Compound	Space group	Method	Remark	Calculated band gap Eg [eV]	measured
cubic caesium lithium molybdate	-	HSE06	-	5.98	optical gap 4.2 eV (single crystal, optical absorption edge)
La2Te	Cmcm	HSE06	-	0.00	-
Na5Nd4Si4O16F	I-4	DD-r2SCANH	4f levels left out	8.29	-
MoMgLa2O6	P-1	GW (G0W0 from r2SCAN)	-	1.57	-
GaY3O6	Cmc21	HSE06	-	5.45	band gap 5.49 eV (powder, UV-visible absorption)
YLaCS	R3m	HSE06	-	0.74	-
KTP-type KSnO5As	-	HSE06	-	4.27	-
Mn2Ir	Pnma	r²SCAN	-	0.00	-